Calculated properties

MgS2O7 (P-1), neutral O vacancy, site 2i at 0.16 0.32 0.6, O-rich by DFT-r2SCAN → defect formation enthalpy ΔH_f 2.6 eV
B2Fe5 (Cmmm) by DFT-r2SCAN → magnetic moment on the boron atom -0.05 μ_B
wurtsalt N2ZnZr by DFT-HSE06 → net magnetic moment μ 0.0 μ_B/atom
BaCu2Li2P2 (R-3m) by DFT-r2SCAN → average Bader charge of Li 0.86 e, average Bader charge of Ba 1.28 e, average Bader charge of Cu -0.06 e, average Bader charge of P -1.44 e
Ag(001)/TaSi2(0001) interface by r2SCAN+rVV10 → work of separation 2.30 J/m^2, W_adh (upper limit 2 × metal surface energy) 2.30 J/m^2, contact angle 39 °, equilibrium interface separation d_eq 2.28 Å
orthorhombic Cu3Al(100)/orthorhombic GdGaO3(110) Schottky contact by r2SCAN+rVV10 with HSE06 band edges (remark: this method failed a lab check: a barrier's change between two metals on one substrate; 4f levels left out) → electron injection barrier 2.13 eV, hole injection barrier 3.69 eV
Co6F11O (Amm2) by r2SCAN+U → conduction-band effective mass along a 7.1 m₀
orthorhombic Ag8S6Si by vdW-DF3-opt2 (remark: it relaxed far from the starting structure) → cell volume per atom 19 Å³ per atom; vs lab value: volume 19.59 Å³/atom (diffraction)
C3Ti2Zr2 (C2/m) by DFT (LDA) → DOS near E_F (about ±0.2 eV) 0.457 states/eV per atom
Ag2Ba3 (I4/mmm) by r2SCAN+rVV10 → Ba 5d PDOS at E_F (states/eV/Ba atom) 1.16, Ag 4d PDOS at E_F (states/eV/Ag atom) 0.034
Al2BaGe2O8 feldspar by DFT-r2SCAN → E_hull 8 meV per atom, atomisation energy per atom 5.74 eV atom⁻¹, crystallographic density D_x 3.89 g/cm3
AgCl6K2Pu (P21/c) by r2SCAN+U → electric field gradient V_zz at K -0.72 ×10²¹ V/m², K-site field-gradient asymmetry parameter 0.49, modulus of the potassium nuclear quadrupole coupling e²Qq/h 1.04 MHz, highest pure quadrupole resonance frequency of potassium 0.543 MHz, electric field gradient V_zz at Ag 1.65 ×10²¹ V/m², Ag-site field-gradient asymmetry parameter 0.50
AgGa3Y2Zn4 (P-4m2) by DFT-r2SCAN → crystallographic density D_x 6.883 g/cm3, average nearest-neighbor distance ⟨d_NN⟩ 2.597 Å, cell parameter a 4.130 Å, c lattice constant 10.70 Å, avg. NN distance at the Ag site (4 neighbors) 2.559 Å
kyanite (Al2SiO5) (P-1), at 300 K by DFT-r2SCAN → wavenumber below which vibrational modes carry 50% of the heat current 119 1/cm, wavenumber below which vibrational modes carry 90% of the heat current 238 1/cm
CSi, interstitial Zr diffusion, 3C, +2 charge state by RPA+ on HSE06's orbitals (remark: If the spin changes on the way, to 2 unpaired electrons, the barrier in r2SCAN could be as low as 1.84 eV; HSE06's own value at that k-point differs by 0.58 eV from that with the cell's usual sampling, so the defect's levels disperse or its state differs; this method missed its lab check) → energy barrier for migration in three dimensions 1.87 eV
ScPd2Cd (Fm-3m) by DFT-r2SCAN → average Bader charge of Sc 1.66 e, average Bader charge of Pd -0.91 e, average Bader charge of Cd 0.17 e
BeZnSn2As4 (I-42m), (110) surface, ending in half a plane of As over BeZnAs2, from the bulk band edges by DFT-r2SCAN → E_vac − E_VBM 5.1 eV
Fr2O12Po3Ta (R-3m) by DFT-r2SCAN → electric field gradient V_zz at Po -13.3 ×10²¹ V/m², Po-site field-gradient asymmetry parameter 0.50
CaYTe2 (R-3m) by r2SCAN+rVV10 → average Bader charge of Ca 1.41 e, average Bader charge of Y 1.69 e, average Bader charge of Te -1.55 e
K4NpS8Sm3 (R-3m) by r2SCAN+rVV10 → nearest-neighbour bond length d(Sm–S) 2.81 Å, nearest-neighbour bond length d(Np–S) 2.83 Å, nearest-neighbour bond length d(K–S) 3.18 Å
F11SrZr2 (Ibam) by DFT-r2SCAN (remark: has imaginary modes; may be too low, without LO-TO splitting) → largest phonon frequency in the Brillouin zone 599 1/cm
AuCu2Mg (Pmmn) by DFT-r2SCAN → plasma frequency 7.40 eV, root mean square (RMS) electron velocity on the Fermi surface 10.4 ×10⁵ m/s, ρ_0 × λ 9.79 ×10⁻¹⁶ Ω m², minimum plasma frequency 6.82 eV, maximum plasma frequency 8.12 eV, product of resistivity and electron mean free path along the most favourable axis 8.24 ×10⁻¹⁶ Ω m²
BaUP2S8 (P42/mbc) by r2SCAN+rVV10 → nearest-neighbour bond length d(P–S) 2.00 Å, nearest-neighbour bond length d(U–S) 2.75 Å, nearest-neighbour bond length d(Ba–S) 3.20 Å
CdCu2Se4Si (Pmn21), Cu vacancy (VCu) by r2SCAN with HSE06 band edges → transition level ε(0/-) measured from the VBM 0.07 eV, transition level ε(0/-) measured down from the CBM 1.50 eV